First-principles data

| Formula | Symmetry | Case | Functional | Remark | Result | experiment |
|---|---|---|---|---|---|---|
| P2S2BrCl | Pmn21 | - | r2SCAN+D4 | - | volume per atom 28.3 Å³ per atom | - |
| BaMg₄SiAs₂ | P6₃/mmc | - | r2SCAN+rVV10 | - | total magnetic moment per atom 0.00 μ_B/atom | - |
| CuFe₂S₆ | P2₁/c | - | r2SCAN+rVV10 | the magnetic order is undecided | total magnetic moment per atom 0.05 μ_B/atom | - |
| Hg₂VO₄ | Fd3̄m | - | PBE+U | - | largest on-site spin moment 0.000 μ_B | - |
| delafossite copper(I) aluminate | R3̄m | - | DFT (LDA) | - | bulk modulus B 199 GPa | bulk modulus 200 GPa (high-pressure X-ray diffraction) |
| ordered W₀.₅Mo₀.₅Ge₀.₂₅Si₁.₇₅ | Pm | neutral Ge-on-Mo antisite (Ge_Mo) (site 2 of 2), 24-atom supercell, referenced to the pure elements | PET-OMAD-S (machine-learned potential) | - | E_form 4.83 eV | - |
| BeCd₄Zn₃Te₈ | Pm | ε_biax = -2% in the (100) plane | DFT (LDA) | - | first-shell Zn bond distance (max.) 2.652 Å; out-of-plane strain ε_⊥ for the (100) orientation 1.840 % | - |
| CsTl₄Br₅ | P4/mmm | - | r2SCAN+rVV10 | - | formation energy from the elements -1.17 eV per atom | - |